BaP4Te2 in Pnma was studied in r2SCAN+rVV10, where its magnetic moment per atom equals 0.00 μ_B/atom.
YCoAl3 in Pnma, No. 62 was studied in r2SCAN meta-GGA (remark: metallic, and in good metals electrons carry most of the heat), where its bulk modulus divided by modulus of rigidity equals 1.59, its longitudinal sound velocity equals 6.50 km s⁻¹, its speed of sound (transverse waves) equals 3.80 km s⁻¹, its vm equals 4.22 km s⁻¹, its ΘD equals 485 K and its glass limit of κ_lat equals 1.2 W/m-K.
vanadium(III) metaphosphate in P2_12_12_1, No. 19 was studied in r2SCAN+U, where its V/N equals 12.3 A^3/atom. Experiment gives VP3O9 (Cc) a volume of 12.14 Å³/atom (diffraction).
Y8SiAs4S3 in R-3m was studied in r2SCAN meta-GGA, where its density of states at the Fermi level equals 0.22 per eV per atom.
Within PBEsol+D3(BJ), neon in Im-3m, No. 229 is found to have a calculated minimum direct band gap of 11.75 eV. Experimentally, Ne (solid, Fm-3m) has a band gap of 21.4 eV (single crystal).
Within r2SCAN+SOC, HfZr4Au in P4/mmm, No. 123 is found to have a near-Fermi-level density of states (DOS, window half-width ≈ 0.4 eV) of 1.056 states/eV per atom.
Within r2SCAN+rVV10, amorphous Zn79Ga21 oxide (remark: a learned potential made the glass; this method failed its lab check; its conductivities tend to be low) is found to have a harmonic (Allen-Feldman) thermal conductivity at 100 K of 0.468 W/m-K, a harmonic (Allen-Feldman) thermal conductivity at 150 K of 0.585 W/m-K, a harmonic (Allen-Feldman) thermal conductivity at 200 K of 0.659 W/m-K, a harmonic (Allen-Feldman) thermal conductivity at 250 K of 0.709 W/m-K, a harmonic (Allen-Feldman) thermal conductivity at 400 K of 0.784 W/m-K and a harmonic (Allen-Feldman) thermal conductivity at 500 K of 0.806 W/m-K.
HfCu in P4/nmm, No. 129 was studied in r2SCAN meta-GGA, where its unscreened Drude plasma energy equals 4.87 eV, its minimum principal-axis bare plasma energy ħω_p,min equals 3.81 eV, its energy of the lowest plasmon mode equals 13.26 eV, its solar-weighted absorptance of an optically thick sample equals 45 %, its daylight transmittance of a 10 nm film equals 18 % and its spectral width of the indefinite-permittivity range equals 0.00 eV.
Within r2SCAN meta-GGA, MnCo4Al3 in Pmmm, No. 47 is found to have a bulk modulus K of 172 GPa.
Within r2SCAN+U, Ce6IrBr10 in P-1, No. 2 is found to have a shortest Ce–Ir bond length of 2.69 Å and a shortest Ce–Br bond length of 2.94 Å.
Within r2SCAN with HSE06 band edges, the point defect Ni_Ag in Ag3NSeO3 in R3c, No. 161 (in equilibrium with the phases into which the crystal would decompose) is found to have a defect formation energy with EF halfway between the VBM and CBM of 1.48 eV.
Within r2SCAN meta-GGA, Zn8Se7S in F-43m is found to have a rate of change of the top mode's frequency with pressure of 7.4 cm-1/GPa, a Grueneisen coefficient of the highest-lying vibrational mode of 1.77, a minimum of −∂ln ωi/∂ln V over modes with ωi ≥ 50 cm-1 of -1.3 and a bulk modulus of 67 GPa.
NbFeB2 in Pnma was studied in r2SCAN meta-GGA, where its shear modulus of elasticity equals 187 GPa and its Young's modulus E equals 451 GPa.
Within HSE06 hybrid DFT, MnSb4Se7 in Cm is found to have a calculated direct gap Eg^dir of 0.92 eV and a calculated Eg (with SOC) of 0.76 eV.
PtAsS4 in C2/m, No. 12 (at 600 K) was studied in r2SCAN+rVV10, where its median vg of heat-carrying phonons along the κ_max direction equals 2.6 km s⁻¹ and its median phonon scattering time for heat-carrying modes in the direction of best heat conduction equals 5.2 ps.
Within r2SCAN+rVV10, tantalum oxydichloride in C2/m, No. 12 is found to have an in-plane me* of 0.65 m₀, an electron DOS mass mde of 1.5 m₀, a conduction band effective density of states Nc at 300 K of 4.5e+19 per cm³, a gap to the next-higher conduction band of 0.39 eV, an effective mass of a hole (m*h) of 19 m₀ and an effective mass of holes within the layers of 21 m₀.
CuAlSn2 in C2, No. 5 was studied in r2SCAN meta-GGA, where its V/N equals 24.4 A^3/atom.
Within r2SCAN+rVV10 with HSE06 band edges, the point defect F_S in W2SeS3 in Pm, No. 6 (site 1b at -0.0 0.5 0.75) is found to have a spectral width of the emission at T = 300 K (h⁺ capture, initial q = 0) of 0.36 eV.
Within r2SCAN meta-GGA, Zr4In2CP in P-3m1 is found to have an unscreened Drude plasma energy of 3.00 eV, a minimum principal-axis bare plasma energy ħω_p,min of 2.03 eV, an energy of the lowest plasmon mode of 16.26 eV, a solar-weighted absorptance of an optically thick sample of 47 %, a daylight transmittance of a 10 nm film of 24 % and a spectral width of the indefinite-permittivity range of 0.00 eV.
Within HSE06 hybrid DFT, Ba2Rh2Zn in R-3m is found to have a single-crystal elastic constant C11 of 96.32 GPa, a single-crystal elastic constant C12 of 37.13 GPa, a single-crystal elastic constant C13 of 1.86 GPa, a single-crystal elastic constant C33 of 32.65 GPa and a single-crystal elastic constant C44 of -2.22 GPa.
Within r2SCAN+rVV10, RbTlHgCl6 in P312, No. 149 is found to have a shortest Tl–Cl bond length of 2.61 Å, a shortest Hg–Cl bond length of 2.67 Å and a shortest Rb–Cl bond length of 3.23 Å.
Within HSE06 hybrid DFT, GdCu4Tl in F-43m, No. 216 is found to have a calculated bandgap of 0.14 eV.
MgSn3O4 in Amm2, No. 38 was studied in DFT-LDA, where its V/N equals 16.7 A^3/atom.
Within r2SCAN+rVV10, the MgCd3Te4 (100) surface in Amm2, No. 38 is found to have an E_surf of 0.40 J/m^2.
Within HSE06 hybrid DFT, interstitial Cu in ZnBr2 in I41/acd is found to have a transition level ε(-1/+1) measured from the VBM of 3.75 eV.
U2TaS6 in P2_1/c, No. 14 was studied in r2SCAN meta-GGA, where its electron effective mass along the b axis equals 1.8 m₀, its electron m* at 5° relative to the c axis equals 6.1 m₀ and its mn* at 5° to the bc-plane normal equals 15 m₀.
Within MACE-MPA-0 (machine-learned potential), the point defect Vac_V^0 (site 3 of 3) in V5Ga2C3 in R-3m, No. 166 (40-atom cell, from the pure elements) is found to have a formation enthalpy of 3.37 eV.
Within r2SCAN+rVV10, NiCu3 in I4/mmm, No. 139 is found to have a basal-plane ρλ of 8.536 10⁻¹⁶ Ω m² and a ρλ figure of merit for c-axis transport of 7.306 10⁻¹⁶ Ω m².
Within r2SCAN meta-GGA, Pt3ZnSi5 in C2/c, No. 15 (remark: metallic, and in good metals electrons carry most of the heat) is found to have a bulk modulus divided by modulus of rigidity of 5.51, a longitudinal sound velocity of 4.71 km s⁻¹, a speed of sound (transverse waves) of 1.80 km s⁻¹, a vm of 2.04 km s⁻¹, a ΘD of 242 K and a glass limit of κ_lat of 0.73 W/m-K.
Within r2SCAN meta-GGA, the point defect I_Se (site 1 of 2) in Y8Ge3TeSe4 in R-3m, No. 166 (1 in 8) is found to have a near-Fermi-level density of states (DOS, window half-width ≈ 0.4 eV) of 0.279 states/eV per atom.
Rb4In2S5 in P-1, No. 2 was studied in r2SCAN+rVV10, where its shear modulus of elasticity equals 9.3 GPa, its Young's modulus E equals 24.5 GPa, its Poisson's ratio (μ) equals 0.31, its ρ equals 3.55 g/cm^3, its B equals 21.1 GPa and its universal anisotropy index (5G_V/GR + KV/KR − 6) equals 0.81.
Th4CmO10 in I4/mmm, No. 139 was studied in r2SCAN meta-GGA, where its formation energy from the elements equals -3.95 eV atom⁻¹.